DFT results

- rhombohedral KNaPb2Cl6 (R3): r2SCAN + SOC r²SCAN bandgap including SOC 2.74 eV
- monoclinic La(SeO4)Cl (C2/m): r2SCAN + SOC r²SCAN bandgap including SOC 3.84 eV
- cubic Mg3SbN (Pm-3m): r2SCAN + SOC r²SCAN bandgap including SOC 1.08 eV; vs measured: Mg3SbN (Pm-3m): smallest direct gap = 1.3 eV (film, 295 K, optical absorption onset)
- monoclinic Zn2TiO4 (C2/m): r2SCAN + SOC r²SCAN bandgap including SOC 2.68 eV; vs measured: Zn2TiO4 (cubic inverse spinel, Fd-3m): optical gap = 3.56 eV (direct Tauc plot, phase assigned within multiphase powder, diffuse reflectance Tauc plot)
- monoclinic Na3YBr6 (P21/c): r2SCAN + SOC r²SCAN bandgap including SOC 4.66 eV
- elpasolite Cs2NaLaBr6 (Fm-3m): r2SCAN + SOC r²SCAN bandgap including SOC 4.44 eV
- C14H20N2O3 (C2): r2SCAN + SOC r²SCAN bandgap including SOC 4.06 eV